DFT (PBEsol) run on β-cristobalite SiO2 (I-42d, No. 122), uniaxial strain ∥ [100]: +2% finished: volume = 15.7 Å³ per atom [lab value: unstrained SiO2 (P3221): volume = 12.57 Å³/atom (diffraction)]
hybrid DFT (HSE06) run on Ge2O3F2 (P-1, No. 2) finished: calculated least direct gap = 3.75 eV, calculated band gap with spin-orbit coupling = 3.47 eV
DFT (PBEsol) run on Na2MnSnSTe3 (Cm, No. 8) finished: lowest optical phonon at the zone centre (negative if imaginary) = 45.64 cm⁻¹
r²SCAN+U run on Ni4Fe2O11 (R3m) finished: net moment = 0.00 μB per atom
r²SCAN with spin–orbit coupling run on Ba2ZnO3 (C2/c, No. 15), holes finished: highest power factor over relaxation time (300 K) = 14 ×10¹⁰ W/(m K² s), highest power factor over relaxation time (600 K) = 19 ×10¹⁰ W/(m K² s), highest power factor over relaxation time (900 K) = 20 ×10¹⁰ W/(m K² s)
optB86b-vdW run on Ga5N2As2Sb (R3m, No. 160) (remark: doubtful: it includes the strain energy of another functional's geometry) finished: energy of formation = -0.02 eV per atom
r²SCAN+rVV10 run on La4Bi2N (P2_1/m, No. 11) finished: field gradient Vzz (N) = -0.85 ×10²¹ V/m², field gradient's asymmetry (N) = 0.33, quadrupole coupling size (N) = 0.419 MHz, highest NQR line (N) = 0.349 MHz
PET-MAD-S 1.6 (machine-learned potential) run on ZrNbAlGa3 (R3m, No. 160) finished: shear modulus (Hill average) = 80.16 GPa, Young's modulus (Hill average) = 198.6 GPa, highest zone-centre vibration of the computed cell = 435.2 cm⁻¹, energy of mixing from ZrNbAl4 and ZrNbGa4 in the F-43m structure = -17.44 meV/atom, Poisson's ratio (Hill average) = 0.239, longitudinal speed of sound in a polycrystal = 5.682 km/s
DFT (r2SCAN) run on TaNiPd2 (Pmmn, No. 59) finished: states at Fermi level with spin-orbit coupling = 0.51 per eV per atom
DFT (r2SCAN) run on LiAg4Cl7 (Cm, No. 8) finished: electrons per atom (filled shells, Ag 4d) = 9.7, band centre from the Fermi level (filled shells, Ag 4d) = -2.77 eV, electrons per atom (filled shells, Cl 3p) = 5.5, band centre from the Fermi level (filled shells, Cl 3p) = -2.78 eV
DD-RSH-CAM run on Na2PtH6 (Fm-3m, No. 225), vacant hydrogen site finished: transition level above valence band (+1/0) = 3.39 eV, transition level below conduction band (+1/0) = 2.67 eV, transition level above valence band (0/-1) = 4.74 eV, transition level below conduction band (0/-1) = 1.31 eV
DFT (r2SCAN) run on TiPd5Ag2 (I4/mmm, No. 139) finished: resistivity times mean free path along worst axis = 27.5 ×10⁻¹⁶ Ω m²
DFT (r2SCAN) run on La2Au4SnSb (P-3m1) finished: colour CIELAB (L*) = 76, colour CIELAB (a*) = 7, colour CIELAB (b*) = 3, colour CIELAB (C*) = 7
DFT (r2SCAN) run on Ba2Sb2Se5 (P2_1/c, No. 14) finished: lowest optical phonon at the zone centre (negative if imaginary) = -59.71 cm⁻¹, mean electronic relative permittivity = 8.002, long-wavelength refractive index (mean over directions) = 2.829
DFT (r2SCAN) run on SrCa2LaRu (P4/mmm, No. 123) finished: magnetisation = 0.046 T, spin polarisation at Fermi level = -5 %
DFT (r2SCAN) run on zeta-Mn2N (Pbcn, No. 60), calculated at 300 K (remark: These force constants put the top of the spectrum at 523 cm⁻¹, where frozen waves give 577, so the fit is doubtful; metallic, and in good metals electrons carry most of the heat; the lattice part leaves out scattering by electrons, so may be too high) finished: lattice thermal conductivity (a) = 12 W/(m K), lattice thermal conductivity (b) = 10 W/(m K), lattice thermal conductivity (c) = 12 W/(m K)